DFT results

C8H6Cl4CuN4 (P21/c); r2SCAN+rVV10; hole effective mass along [010] 2.9 m_0; hole effective mass along [100] 5.3 m_0
SiP2O6F2 (P-3); HSE06+D3(BJ); computed minimum vertical band gap 8.790 eV
YbBr2 (Pbcn), Lu-for-Yb substitution (Lu(Yb)), 1 in 8; r²SCAN (remark: doubtful: a missing or small moment may come from starting with too little spin, or none); ΔE_sub 2.50 eV
Er3Ru2Ge3 (Cmcm), (010) facet; RPBE; RPBE ΔE_ads(*N) -0.41 eV
Sr2MgAu4Sn3 (P-4m2); r²SCAN; DOS at EF with SOC 0.41 per eV per atom
Li2PrNpO2Se2 (P4mm); r²SCAN; electron mass m* in the basal (ab) plane 0.39 m_0; electron effective mass me* along the c direction 0.99 m_0
CaAuIn (Pnma); r²SCAN; plasma frequency 3.81 eV; square root of the mean-square Fermi velocity 5.99 ×10⁵ m/s; ρλ 21.7 ×10⁻¹⁶ Ω m²; ωp,min 3.17 eV; maximum plasma frequency 4.22 eV; resistivity × MFP along the best axis 17.6 ×10⁻¹⁶ Ω m²
1T-SnSe2 (P-3m1), temperature: 300; HSE06+D3; highest principal lattice thermal conductivity at 300 K from the Peierls–Boltzmann equation with the HSE06 hybrid functional 9.56 W/(m·K); mean lattice contribution to the thermal conductivity at 300 K with all elements monoisotopic (Boltzmann equation, HSE06) 7.22 W/(m·K); 4ph share of the total scattering rate of heat-carrying phonons at 300 K (HSE06 phonon BTE) 4.3 %; HSE06 BTE mean free path Λ50 at 50% thermal conductivity accumulation at 300 K 30.2 nm; BTE-calculated a-axis lattice thermal conductivity κL at T = 300 K at the HSE06 level 9.56 W/(m·K); lattice thermal conductivity κb at 300 K from HSE06 BTE calculations 9.56 W/(m·K); vs lab value: thermal conductivity = 6.9 W/(m K) (single crystal, in the basal plane, 300 K, laser flash)